First-principles data

Within r2SCAN shifted to the HSE06 gap + spin-orbit coupling, orthorhombic BiCa4NTe in Cmcm is found to have a calculated energy difference ΔE (absorption onset minus band gap) of 0.53 eV, a direct absorption onset at α = 10 μm⁻¹ of 2.33 eV, a direct contribution to the absorption coefficient at 589 nm of 7.0 per μm and a maximum theoretical PV efficiency for a 0.5-micrometer-thick absorber (direct absorption only) of 17.3 %.
A (100) slab of tetragonal AlFeMgO4 in P4_122 (half a plane of Fe termination above 2 O, from the bulk band edges) was studied in r2SCAN+U, where its conduction band minimum below the vacuum level equals 3.53 eV.
Within r²SCAN, tetragonal Ni2NpGe2 in I4/mmm is found to have a magnetization M of 0.00 Bohr magnetons per atom.
Experimentally, Na3SbS4 (P-421c) has a volume of 23.39 Å³/atom (diffraction). t-sodium thioantimonate was studied in HSE06, where its average volume per atom equals 23.7 Å³/atom.
Within r²SCAN, tetragonal Ag2Ca3 in P4/mbm (remark: metallic, and in good metals electrons carry most of the heat) is found to have a bulk/shear modulus ratio of 2.54, a v_l of 3.68 km/s, a S-wave velocity V_S of 1.87 km/s, a mean sound velocity v_m of 2.10 km/s, a Debye temperature θ_D of 204 K and a minimum lattice thermal conductivity of 0.44 W/m·K.
tetragonal SnBeTl2Te4 in I-42m was studied in HSE06, where its calculated band gap equals 0.95 eV.
tetragonal Al10PdLa2 in I4/mmm was studied in r²SCAN, where its modulus of the palladium nuclear quadrupole coupling e²Qq/h equals 59.0 MHz and its Pd NQR frequency ν_NQR (highest line) equals 17.7 MHz.
rhombohedral Pb3Ge2S2Se3 in R3m was studied in HSE06, where its calculated band gap equals 0.83 eV.
Mg on Ge(001) was studied in r2SCAN with HSE06 band edges, where its Schottky barrier height for electrons equals 0.408 eV and its Schottky barrier height for holes equals 0.244 eV.
Within HSE06, orthorhombic CuNiLa2Si4 in Amm2 is found to have a calculated band gap of 0.00 eV.
Within HSE06, a neutral Li-on-Nb antisite defect in hexagonal NbLiTe2 in P6_3/mmc (32-atom supercell, elemental reference states) (remark: doubtful: it includes the strain energy of another functional's geometry) is found to have a formation enthalpy of 1.78 eV.
Within HSE06, a Zr-on-K antisite defect in monoclinic ZrK2Ge2O7 in C2/c is found to have a transition level (3+/+) above E_v of 2.76 eV, a transition level (3+/+) below E_c of 3.18 eV, a transition level (+/3-) above E_v of 4.70 eV and a transition level (+/3-) below E_c of 1.24 eV.
monoclinic In3Hg4Li4 in P2/m was studied in r²SCAN, where its unscreened intraband plasma energy equals 5.99 eV, its unscreened plasma energy (minimum over polarisation directions) equals 5.44 eV, its lowest volume plasmon energy E_p equals 10.15 eV, its −ε′/ε″ (633 nm) equals 1.3, its solar absorptivity of the opaque material equals 20 % and its visible light transmittance of a 10 nm film equals 23 %.
Within HSE06, hexagonal Bi2FeZr6 in P-62m is found to have a calculated band gap of 0.00 eV.
Within PBEsol + spin-orbit coupling, hexagonal W2N (ditungsten nitride) in P6_3/mmc is found to have a ħω_max of 74 meV.
Within r²SCAN, rhombohedral Pt6Ca2SiB in R-3m is found to have an average interband ε₂ between 800 and 2500 nm of 31.